{"compound": "scandium nickel zinc silicide (Sc2NiZnSi2)", "space_group": "Pmm2", "method": "BLYP", "N(E) within ~0.2 eV of E_F [states/eV per atom]": 0.538}
{"compound": "PNF2", "space_group": "Cmc2_1", "method": "r²SCAN+rVV10 and r²SCAN", "electron Fröhlich parameter α_e": 1.32, "binding energy of the electron polaron [meV]": 140, "m*_pol (electron) [m₀]": 0.73, "average LO phonon energy [meV]": 104}
{"compound": "NaLi4Ag3F12", "space_group": "Im-3", "method": "DFT-r2SCAN", "net spin moment [Bohr magnetons per atom]": 0.10}
{"compound": "MnGaAl", "space_group": "P42/mmc", "method": "DFT-r2SCAN", "net spin moment [Bohr magnetons per atom]": 0.00}
{"compound": "magnesium aluminum fluoride (MgAlF5)", "space_group": "C2/c", "method": "DFT-r2SCAN", "Mg-site V_zz [×10²¹ V/m²]": -2.54, "η of the EFG at Mg": 0.07, "Mg NQCC (absolute value) [MHz]": 12.2, "highest pure quadrupole resonance frequency of magnesium [MHz]": 3.66, "Al-site V_zz [×10²¹ V/m²]": 1.84, "η of the EFG at Al": 0.51}
{"compound": "ruthenium aluminum silicide (Ru3Al2Si3)", "space_group": "P-1", "method": "r²SCAN with spin–orbit coupling", "remark": "The undoped crystal's own electrons and holes change the coefficient by 10 μV/K or more up to 10¹⁸ per cm³ at 300 K, up to 10¹⁹ at 600 K and up to 10²⁰ at 900 K, and the second set's often at heavier doping and lower temperature too. Those values hang on the gap, and on giving electrons and holes the same relaxation time. HSE06 gives these bands a gap of 0.60 eV", "intrinsic Seebeck coefficient at room temperature [μV K⁻¹]": 173, "intrinsic Seebeck coefficient at 600 K [μV K⁻¹]": 162, "intrinsic Seebeck coefficient at 900 K [μV K⁻¹]": 160}
{"compound": "BaGa2Te4", "space_group": "Cccm", "method": "r²SCAN with spin–orbit coupling", "remark": "The undoped crystal's own electrons and holes change the coefficient by 10 μV/K or more up to 10¹⁸ per cm³ at 600 K and up to 10¹⁹ at 900 K, and the second set's often at heavier doping and lower temperature too. Those values, of which some even have their sign reversed, hang on the gap, and on giving electrons and holes the same relaxation time. r2SCAN usually makes a gap too narrow. HSE06 gives these bands a gap of 0.95 eV", "intrinsic Seebeck coefficient at room temperature [μV K⁻¹]": -556, "intrinsic Seebeck coefficient at 600 K [μV K⁻¹]": -280, "intrinsic Seebeck coefficient at 900 K [μV K⁻¹]": -196}
{"compound": "intermetallic Ca2Zn3InGa4", "space_group": "P-4m2", "method": "DFT-r2SCAN", "Ca-site V_zz [×10²¹ V/m²]": 1.21, "η of the EFG at Ca": 0.23, "Ca NQCC (absolute value) [MHz]": 1.19, "highest pure quadrupole resonance frequency of calcium [MHz]": 0.255, "In-site V_zz [×10²¹ V/m²]": -5.74, "η of the EFG at In": 0.00}
{"compound": "tellurantimony (antimony telluride)", "method": "r²SCANh", "calculated band gap [eV]": 0.84, "lab value": "band gap 0.3 eV (300 K)"}
{"compound": "langasite-type STGS", "method": "PBE0", "average volume per atom [Å^3/atom]": 13.2, "lab value": "volume 13.15 Å³/atom (diffraction)"}
{"compound": "B2ClBr5", "space_group": "Pm", "system": "at 2 GPa", "method": "DFT-r2SCAN", "calculated E_g^dir [eV]": 4.298}
{"compound": "In6N3PAs2", "space_group": "P31m", "system": "at 6 GPa", "method": "DFT-HSE06", "N(E) within ~0.4 eV of E_F [states/eV per atom]": 0.094}